Calculated properties

Formula; Symmetry; lab value; Method; net magnetization [μ_B/atom]
magnesium polonide; F-43m; -; HSEsol; 0.0
BeCuPtPd; P4/nmm; -; r2SCAN; 0.0
LiPd2Zn; Fm-3m; -; PBEsol; 0.0
Pd7YAs2; I4/mmm; -; r2SCAN; 0.0
PbIrRbH6; P3m1; -; r2SCAN; 0.0
W2AlLiN4; P-3m1; -; PBE; 0.0
CrMn3AgSe5; P3m1; -; r2SCAN; 0.0
Hf2O3Se; P21; -; r²SCAN+rVV10; 0.0
LaRh4P12; Im-3; -; r2SCAN; 0.0
AuRbH2; I4/mcm; -; r2SCAN; 0.0
gadolinium chromate(V); I41/amd; saturation moment per atom = 1.312 μB (powder, 4 K, SQUID magnetometry at 9 T); PBE; 1.0
CuBe3; I4/mmm; -; r2SCAN; 0.0
Na2Mn2As3O11; C2; -; PBE+U; 0.5
CuCl2; P21/c; -; r²SCAN+D4; 0.0
HfCu4S4; I-42m; -; r²SCAN+rVV10; 0.0
NbCu2AgSe4; P-42m; -; r2SCAN; 0.0